First-principles data

We ran r2SCAN on SnV4O12 (#2) and found that its cell volume per atom is 14 Å^3/atom.

We ran G0W0+BSE on CdGeTeO6 (#149) and found that its 589 nm refractive index with excitonic contributions included is 1.907.

We ran r2SCAN+rVV10 on V2SSe3 (#31) (with the lattice vectors of Sn2SSe3) and found that its magnetic moment per atom is 0.4 μB per atom.

When YPt3P (#99) ((001)-plane biaxial strain: -1%) is calculated with HSE06, the computed bandgap energy is 0.0 eV.

We ran r2SCAN+rVV10 on LaAgTeS (R-3m) and found that its cell volume per atom is 28 Å^3/atom.

When Ba2Te3 (#2) is calculated with r2SCAN+rVV10, the elastic constant C11 is 44.8 GPa, the elastic constant C12 is 27.6 GPa, the elastic constant C13 is 21.2 GPa, the elastic constant C22 is 39.7 GPa, the elastic constant C23 is 18.6 GPa and the elastic constant C33 is 54.7 GPa.

We ran r2SCAN on Zr8Co2C (#12) and found that its Zr-4d N(EF) per eV per Zr atom is 0.93, its Co-3d N(EF) per eV per Co atom is 0.60 and its C-2p N(EF) per eV per C atom is 0.11.

We ran r2SCAN+U shifted to the HSE06 gap on pyroxene NaGe2VO6 and found that its refractive index n (λ → ∞) is 1.81, its optical dielectric constant is 3.27, its real refractive index (589 nm) is 1.84, its zero-frequency electronic birefringence Δn(0) is 0.075, its refractive-index anisotropy at 589 nm is 0.084 and its Abbe no. is 40.

We ran r2SCAN on KYb(NH2)4 (#15) and found that its effective mass of holes at 13° to the a-axis is 7.3 m0, its hole mass 13° off the ab-plane normal is 27 m0 and its hole effective mass along [010] is 30 m0.

When BaCaRhIn2 (#123) is calculated with r2SCAN, the Im ε_inter at ħω = 0.5 eV is 24, the Im ε_inter at ħω = 0.75 eV is 18, the Im ε_inter at ħω = 1 eV is 16, the Im ε_inter at ħω = 1.25 eV is 13, the Im ε_inter at ħω = 1.5 eV is 11 and the Im ε_inter at ħω = 2 eV is 16.

We ran a thermal average over PBEsol's bands (fitted to HSE06's) on InSnO3 (#162) and found that its electron conductivity mass m*c from the HSE06 band structure is 0.246 m0.

We ran DD-PBE0 on Ti_Ga in chalcopyrite CuGaS2 (doped with 25% titanium) and found that its computed max. energy gap near EF is 1.144 eV, its computed gap between the highest occupied and lowest unoccupied levels is 1.144 eV, its total magnetization of the cell is 1 μB and its maximum atom-resolved spin moment is 0.801 μB. When undoped CuGaS2 (chalcopyrite, I-42d) is measured, the band gap is 2.4 eV.

We ran r2SCAN+rVV10 on monoclinic GeAs (C2/m) and found that its ΔE_hull is 0.0 meV per atom, its E_coh is 3.62 eV atom⁻¹ and its D_calc is 5.19 g/cm3. Measurements on it find a density of 5.37 g/cm³ (SiAs type, directly measured density).

We ran r2SCAN on TaNbMn (#107) and found that its D(EF) with spin-orbit interaction is 0.39 per eV per atom and its E_coh (SOC) is 5.71 eV atom⁻¹.

We ran r2SCAN on Pd4Cu2Au5 (#12) and found that its unscreened Drude plasma energy is 5.75 eV, its smallest principal Drude plasma energy ħω_p is 5.35 eV, its Q_LSP (−ε′/ε″) at 633 nm is 0.43, its solar absorptance of an opaque sample is 35 %, its daylight transmittance of a 10 nm film is 28 % and its width of the energy range where the principal components of Re ε differ in sign is 0.00 eV.

When MgAl2PbO6 (#146) is calculated with PBEsol, the εs is 14.